Calculated properties

r²SCAN predicts that BaMgZn (P-62m) has a bulk modulus B0 of 25 GPa.
LDA predicts that rhombohedral MgCN2 (R-3m) ((0001)-plane biaxial strain: +1%) has an E_strain of 1.208 meV per atom and an average in-plane normal stress (+ tensile, − compressive) of 1.792 GPa.
r²SCAN predicts that Cr2GaN MAX phase has a largest atomic magnetic moment of 2.20 Bohr magnetons, a magnetic polarization J of 0.00 T, a magnitude of the spin polarization at the Fermi level of 0.00 % and a magnetic energy difference ΔE = E_other − EFM (lowest-energy other order) of -158 meV per magnetic atom. In the lab, it shows an ordered moment of 1.56 μB (for Cr, 6 K, neutron powder diffraction).
r²SCAN gives K2Na4Be2O5 (P42/mnm) a dimensionless Fröhlich coupling strength for electrons of 2.59, a binding energy of the electron polaron of 140 meV, an electron-polaron mass m_pol of 0.75 mₑ and a mean longitudinal optical phonon energy of 52 meV.